formula & symmetry & case & method & remark & result & expt. \\
\hline
rhombohedral Sb$_2$Te$_3$ & - & - & optB86b-vdW & - & density 6.38 g/cm³; energy above competing phases -31 meV/atom; states at Fermi level 0.00 per eV per atom & density 6.57 g/cm³ \\
orthorhombic MoP$_2$ (010) on a tetragonal NiF$_2$ (110) substrate & - & - & r2SCAN+rVV10 & this method failed a lab check: work of separation & work of separation 0.365 J/m² & - \\
hexagonal Pd$_2$Ge (10$\bar{1}$0) on a triclinic HfZrO$_4$ (101) [baddeleyite (-101)] substrate & - & - & r2SCAN+rVV10 & this method failed a lab check: work of separation & work of separation 1.30 J/m² & - \\
ZnO & P6$_3$mc, No. 186 & In on the Zn site (In$_{Zn}$), Wyckoff position 2b at (1/3, 2/3, 0.17) & r2SCAN with HSE06 band edges & further charges may be stable & transition level above valence band (+1/0) 2.41 eV; transition level below conduction band (+1/0) 0.03 eV & ZnO (wurtzite, P63mc): defect level below the conduction band 63.2 meV (for In, donor, Zn site, liquid-helium temperature) \\
Co$_2$AsO$_5$H & Pnnm, No. 58 & - & r2SCAN+U & - & volume 12 Å³ per atom & volume 11.88 Å³/atom (293 K, diffraction) \\
Ba7CoV6O21Cl4 & Cmcm & - & r2SCAN+U & - & energy above hull 0.0 meV/atom; density 4.56 g/cm³ & - \\
VC (001) covered by Ag (001) & - & - & r2SCAN+rVV10 & - & work of separation 1.67 J/m²; work of adhesion (at most twice the metal's surface energy) 1.67 J/m²; contact angle 73.1 degrees; spacing 2.36 Å & - \\
Ni4Pt5 & C2/m & - & HSE06 hybrid DFT & - & calculated band gap 0.0 eV & - \\
In$_5$HfSc$_4$ & P4/mmm, No. 123 & - & r2SCAN meta-GGA & - & volume 22 Å³ per atom & - \\
InAlO3 & P63/mmc & holes & HSE06 + spin-orbit coupling & - & highest power factor over relaxation time (300 K) 28 ×10¹⁰ W/(m K² s); highest power factor over relaxation time (600 K) 60 ×10¹⁰ W/(m K² s); highest power factor over relaxation time (900 K) 76 ×10¹⁰ W/(m K² s) & - \\
Ga$_4$In$_2$PAs$_5$ & P3m1, No. 156 & - & HSE06 hybrid DFT & - & formation energy -0.4 eV per atom & - \\
GaRhNi$_8$ & Cmmm, No. 65 & - & DFT (PBEsol) & - & density 9.67 g/cm³; energy above competing phases 38 meV/atom; states at Fermi level 1.34 per eV per atom & - \\
Cr$_{1.5}$Nb$_{1.5}$B$_4$ & Immm, No. 71 & random alloy & r2SCAN meta-GGA & - & mixing energy 75.7 meV/atom; interaction parameter 0.707 eV per shared site; density 6.52 g/cm³; volume above Vegard's law 2.2 % & - \\
PaCl$_5$ & C2/c, No. 15 & - & r2SCAN+rVV10 & - & electrons per atom (filled shells, Pa 6d) 2.5; electrons per atom (filled shells, Pa 5f) 1.6; band centre from the valence band top (filled shells, Pa 5f) -1.05 eV; electrons per atom (filled shells, Cl 3p) 5.2; band centre from the valence band top (filled shells, Cl 3p) -1.33 eV & - \\
Cu4SnSb & F-43m & - & r2SCAN meta-GGA & - & volume 16 Å³ per atom & - \\
Bi$_3$LaSe$_6$ & P2$_1$/m, No. 11 & Fe on the La site (Fe$_{La}$), in the growth regime where the defect forms most readily & r2SCAN+rVV10 with HSE06 band edges & - & formation energy with Fermi level in mid gap 1.28 eV & - \\
AlVP$_4$O$_{14}$ & P$\bar{1}$, No. 2 & - & G0W0@r2SCAN & - & calculated band gap by G0W0 3.37 eV & - \\
Cu$_4$KF$_8$ & C2/m, No. 12 & - & r2SCAN+U & - & magnetisation 0.16 T; spin polarisation at Fermi level -100 % & - \\
NbScO$_4$ & C2/m, No. 12 & biaxial ε$_∥$ = +0.8%, (001) plane & HSE06 hybrid DFT & - & lowest optical phonon at the zone centre (negative if imaginary) 69.13 cm⁻¹ & - \\
Sc3PtGa5 & P-62m & - & r2SCAN meta-GGA & - & lattice constant a 6.646 Å; lattice constant c 4.094 Å; density 7.196 g/cm³; mean distance to the nearest neighbour 2.640 Å; shortest distance between two atoms 2.551 Å & - \\
RhCo$_2$KCl$_8$ & R$\bar{3}$, No. 148 & - & r2SCAN+U+rVV10 & - & mean electron effective mass 17.00 electron masses & - \\
amorphous cobalt-zirconium-iron-boron (54 at.% Co, 20 at.% Zr, 19 at.% Fe and 7 at.% B) & - & - & r2SCAN meta-GGA & a learned potential made the glass & density 7.85 g/cm³ & - \\
SnTaTi & I4/mmm, No. 139 & - & r2SCAN meta-GGA & - & absorption of a small sphere in water (400 to 700 nm) 14 μm²/μm³; absorption of a small sphere in water (700 to 1350 nm) 5.3 μm²/μm³ & - \\
Ga$_2$Y$_4$O$_9$ & P2$_1$/c, No. 14 & Ga vacancy defect (Vac$_{Ga}$), 4e (0.09, 0.67, 0.39) & r2SCAN with HSE06 band edges & further charges may be stable & zero phonon line (electron capture at charge -2) 2.82 eV; relaxation energy (electron capture at charge -2) 1.30 eV; mean phonon energy (electron capture at charge -2) 54 meV; lower bound on the Huang Rhys factor (electron capture at charge -2) 23.9; classical barrier to nonradiative capture (electron capture at charge -2) 0.44 eV; emission peak if radiative (electron capture at charge -2) 1.52 eV & - \\